According to HSEsol, Cr5B3 (I4/mcm) has a length of lattice vector a of 5.405 angstrom and a unit-cell parameter c of 9.926 angstrom. As measured, it has a = 5.46 Å (Cr5B3 type).
At the HSE06+D3 level, C14H4S12 (P-1) (+1% uniaxial strain along [010]) shows a length of lattice vector a of 6.321 angstrom, a lattice parameter b of 6.594 angstrom, a unit-cell parameter c of 12.22 angstrom, a ρ_calc of 1.895 g/cm³, a ⟨dNN⟩ of 1.432 angstrom and a shortest center-to-vertex distance in the C coordination polyhedron of 1.084 angstrom.
According to r2SCAN, Zr4Cu3 (I4/mmm, tetragonal) has a length of lattice vector a of 3.249 angstrom, a unit-cell parameter c of 24.11 angstrom, a ρ_calc of 7.249 g/cm³, a ⟨dNN⟩ of 2.766 angstrom and a shortest interatomic contact of 2.586 angstrom.
According to HSE06, Cu2ZnBr4 (P-42m, tetragonal) (1.5 GPa) has a length of lattice vector a of 5.640 angstrom, a unit-cell parameter c of 5.486 angstrom, a ρ_calc of 4.873 g/cm³, a ⟨dNN⟩ of 2.432 angstrom, a shortest center-to-vertex distance in the Br coordination polyhedron of 2.424 angstrom and a largest Br–ligand distance in the first coordination shell of 2.453 angstrom.
According to PBEsol, Ti2Fe3Al (P4/mmm, tetragonal) has a length of lattice vector a of 2.908 angstrom, a unit-cell parameter c of 8.639 angstrom, a ρ_calc of 6.597 g/cm³ and a ⟨dNN⟩ of 2.498 angstrom.
At the r2SCAN level, Ge_Sn in IrSn2 (Fm-3m, cubic) (x_Ge = 6.25%) shows a length of lattice vector a of 6.338 angstrom, an average distance from the impurity site to the 4 nearest atoms of 2.680 angstrom and a change in cell volume per atom of -1.406 %.
According to r2SCAN+D3(BJ), C6Al2Cl10N2S4 (P-1, triclinic) has a length of lattice vector a of 6.998 angstrom, a lattice parameter b of 7.171 angstrom, a unit-cell parameter c of 11.40 angstrom, a ρ_calc of 2.017 g/cm³ and a ⟨dNN⟩ of 1.762 angstrom. Experiment gives it a = 7.202, b = 7.229, c = 11.284 Å (293 K, X-ray diffraction, on the paper's own axes).
At the r2SCAN level, Au_Si in Mn5Si3-type Y5Si3 (substitution level 1/12) shows a length of lattice vector a of 8.462 angstrom, a unit-cell parameter c of 6.420 angstrom, an average distance from the impurity site to the 11 nearest atoms of 3.229 angstrom and a change in cell volume per atom of 0.653 %.
According to HSEsol, GdAg2 (I4/mmm, tetragonal) has a length of lattice vector a of 3.727 angstrom and a unit-cell parameter c of 9.210 angstrom. When it is measured, a = 3.728, c = 9.296 Å (MoSi2 type, X-ray diffraction).
At the r2SCAN level, CaPd2Ga3 (P6/mmm, hexagonal) shows a length of lattice vector a of 5.387 angstrom, a unit-cell parameter c of 4.220 angstrom, a ρ_calc of 7.234 g/cm³ and a ⟨dNN⟩ of 2.703 angstrom.
According to r2SCAN, Ba2NiP2 (I4/mmm, tetragonal) (2 GPa) has a length of lattice vector a of 4.558 angstrom, a unit-cell parameter c of 14.56 angstrom, a ρ_calc of 4.342 g/cm³, a ⟨dNN⟩ of 2.527 angstrom, a shortest center-to-vertex distance in the P coordination polyhedron of 2.093 angstrom and a largest P–ligand distance in the first coordination shell of 2.093 angstrom.
According to PBEsol, CaMnNiP2 (I-4m2) has a length of lattice vector a of 3.769 angstrom and a unit-cell parameter c of 9.919 angstrom.
According to r2SCAN0, K3Mo10O30 (C2/m, monoclinic) has a length of lattice vector a of 18.449 angstrom, a lattice parameter b of 7.481 angstrom, a unit-cell parameter c of 9.973 angstrom and a lattice parameter β of 119.08 deg.
At the HSE06 level, alpha-yttrium trialuminide shows a length of lattice vector a of 6.260 angstrom and a unit-cell parameter c of 4.633 angstrom. Experimentally, it has a = 6.276, c = 4.582 Å.
At the HSE06 level, NiZrO3 (R-3, rhombohedral) shows a length of lattice vector a of 5.316 angstrom, a unit-cell parameter c of 13.95 angstrom, a ρ_calc of 5.774 g/cm³, a ⟨dNN⟩ of 2.037 angstrom, a shortest center-to-vertex distance in the O coordination polyhedron of 2.020 angstrom and a largest O–ligand distance in the first coordination shell of 2.195 angstrom.
According to r2SCAN, Cd_Zn (next to 4 Se) in Hg4Zn2Se3Te3 (P3m1, trigonal) (substitution level 1/6) has a length of lattice vector a of 4.410 angstrom, a unit-cell parameter c of 21.72 angstrom, an average distance from the impurity site to the 4 nearest atoms of 2.734 angstrom and a change in cell volume per atom of 1.065 %.